Computed values

PET-OMAD-S (machine-learned potential) gives rock-salt VC in Fm-3m, cubic a mean linear thermal expansion coefficient at 300 K of 8.037 10⁻⁶/K, a mean Grüneisen parameter at 300 K of 2.026, a heat capacity at constant pressure at 300 K of 35.96 J/(mol K) and an entropy at 298.15 K of 33.08 J/(mol K). In experiments on VC (Fm-3m), the linear thermal expansion coefficient is 7.2 10⁻⁶/K (fcc), the heat capacity is 32.2 J/(mol K) (293 K) and the standard entropy is 27.6 J/(mol K) (298 K).
PBEsol predicts that ZnO in F-43m, cubic has a mean linear thermal expansion coefficient at 300 K of 3.307 10⁻⁶/K, a mean Grüneisen parameter at 300 K of 0.512, a heat capacity at constant pressure at 300 K of 40.24 J/(mol K) and an entropy at 298.15 K of 45.22 J/(mol K). When ZnO (P63mc) is measured, the linear thermal expansion coefficient is 4 10⁻⁶/K (average coefficient). When ZnO (zincite, P63mc) is measured, the Grüneisen parameter is 0.814 (298 K), the heat capacity is 40.25 J/(mol K) (298 K) and the standard entropy is 43.64 J/(mol K) (298 K).
PBE predicts that B2 IrAl in Pm-3m has a mean linear thermal expansion coefficient at 300 K of 8.408 10⁻⁶/K, a mean Grüneisen parameter at 300 K of 2.119, a heat capacity at constant pressure at 300 K of 45.98 J/(mol K) and an entropy at 298.15 K of 56.74 J/(mol K).
PBE predicts that rock-salt PbTe has a mean linear thermal expansion coefficient at 300 K of 25.66 10⁻⁶/K, a mean Grüneisen parameter at 300 K of 2.598, a heat capacity at constant pressure at 300 K of 52.42 J/(mol K) and an entropy at 298.15 K of 113.66 J/(mol K). Measurements on PbTe (Fm-3m) find a linear thermal expansion coefficient of 20.4 10⁻⁶/K (300 K), a Grüneisen parameter of 2 (approximate value), a heat capacity of 50.2 J/(mol K) (rocksalt, 300 K) and a standard entropy of 27.6 cal/(mol K) (single crystal, 298 K).
PET-OMAD-S (machine-learned potential) predicts that rock-salt TaC in Fm-3m, cubic has a mean linear thermal expansion coefficient at 300 K of 6.412 10⁻⁶/K, a mean Grüneisen parameter at 300 K of 2.118, a heat capacity at constant pressure at 300 K of 37.22 J/(mol K) and an entropy at 298.15 K of 47.30 J/(mol K). As measured, TaC (Fm-3m) has a linear thermal expansion coefficient of 6.04 10⁻⁶/K (B1), a heat capacity of 8.76 cal/(mol K) (298.15 K, low-temperature calorimetry) and a standard entropy of 42.218 J/(mol K) (298 K).
PBEsol predicts that B2AsN in P-4m2 has a mean linear thermal expansion coefficient at 300 K of 5.075 10⁻⁶/K, a mean Grüneisen parameter at 300 K of 1.198, a heat capacity at constant pressure at 300 K of 60.04 J/(mol K) and an entropy at 298.15 K of 43.72 J/(mol K).
PET-OMAD-S (machine-learned potential) predicts that Mg4SnSi in P4/mmm has a mean linear thermal expansion coefficient at 300 K of 17.65 10⁻⁶/K, a mean Grüneisen parameter at 300 K of 1.494, a heat capacity at constant pressure at 300 K of 142.26 J/(mol K) and an entropy at 298.15 K of 184.86 J/(mol K).
PBEsol predicts that face-centered cubic Al has a mean linear thermal expansion coefficient at 300 K of 19.67 10⁻⁶/K, a mean Grüneisen parameter at 300 K of 2.057, a heat capacity at constant pressure at 300 K of 23.85 J/(mol K) and an entropy at 298.15 K of 26.90 J/(mol K). Experimentally, it has a linear thermal expansion coefficient of 24 10⁻⁶/K (fcc), a Grüneisen parameter of 2.17 (fcc), a heat capacity of 23.7 J/(mol K) (fcc, 298 K) and a standard entropy of 28.3 J/(mol K) (fcc, 298 K).
PET-OMAD-S (machine-learned potential) gives Sr in Fm-3m, cubic a mean linear thermal expansion coefficient at 300 K of 23.61 10⁻⁶/K, a mean Grüneisen parameter at 300 K of 1.046, a heat capacity at constant pressure at 300 K of 25.24 J/(mol K) and an entropy at 298.15 K of 53.66 J/(mol K). In experiments on it, the linear thermal expansion coefficient is 23 10⁻⁶/K, the Grüneisen parameter is 0.9, the heat capacity is 26.4 J/(mol K) (fcc) and the standard entropy is 55 J/(mol K) (298 K).
PBEsol predicts that Ga3Ru2Ni in P-3m1, trigonal has a mean linear thermal expansion coefficient at 300 K of 10.32 10⁻⁶/K, a mean Grüneisen parameter at 300 K of 2.154, a heat capacity at constant pressure at 300 K of 144.24 J/(mol K) and an entropy at 298.15 K of 188.40 J/(mol K).
PBE gives Si-I a mean linear thermal expansion coefficient at 300 K of 2.927 10⁻⁶/K, a mean Grüneisen parameter at 300 K of 0.480, a heat capacity at constant pressure at 300 K of 20.08 J/(mol K) and an entropy at 298.15 K of 19.52 J/(mol K). Experimentally, it has a linear thermal expansion coefficient of 2.6 10⁻⁶/K (diamond structure, 298 K), a Grüneisen parameter of 0.466 (295 K, from compiled thermal expansion), a heat capacity of 20 J/(mol K) (300 K) and a standard entropy of 18.7 J/(mol K) (298.2 K, heat capacity integration).
PBE gives Ti2TaB6 in R-3m, rhombohedral a mean linear thermal expansion coefficient at 300 K of 5.077 10⁻⁶/K, a mean Grüneisen parameter at 300 K of 1.416, a heat capacity at constant pressure at 300 K of 139.95 J/(mol K) and an entropy at 298.15 K of 101.25 J/(mol K).
PET-OMAD-S (machine-learned potential) gives Pd2SrP2 in Fmmm, orthorhombic a mean linear thermal expansion coefficient at 300 K of 14.82 10⁻⁶/K, a mean Grüneisen parameter at 300 K of 2.219, a heat capacity at constant pressure at 300 K of 119.80 J/(mol K) and an entropy at 298.15 K of 166.90 J/(mol K).
PET-OMAD-S (machine-learned potential) gives zinc-blende CdSe a mean linear thermal expansion coefficient at 300 K of 3.169 10⁻⁶/K, a mean Grüneisen parameter at 300 K of 0.343, a heat capacity at constant pressure at 300 K of 48.20 J/(mol K) and an entropy at 298.15 K of 86.52 J/(mol K). Experiment gives CdSe (P63mc) a linear thermal expansion coefficient of 3.8 10⁻⁶/K (300 K) and a heat capacity of 48.8 J/(mol K) (300 K). Experiment gives CdSe (α, P63mc) a standard entropy of 86.3 J/(mol K) (298.15 K, emf).
PET-OMAD-S (machine-learned potential) gives Cu6AuPd in Fm-3m, cubic a mean linear thermal expansion coefficient at 300 K of 15.39 10⁻⁶/K, a mean Grüneisen parameter at 300 K of 2.405, a heat capacity at constant pressure at 300 K of 196.08 J/(mol K) and an entropy at 298.15 K of 276.00 J/(mol K).
PBEsol gives Ag3MgLi2 in P-3m1, trigonal a mean linear thermal expansion coefficient at 300 K of 26.96 10⁻⁶/K, a mean Grüneisen parameter at 300 K of 1.941, a heat capacity at constant pressure at 300 K of 144.42 J/(mol K) and an entropy at 298.15 K of 213.66 J/(mol K).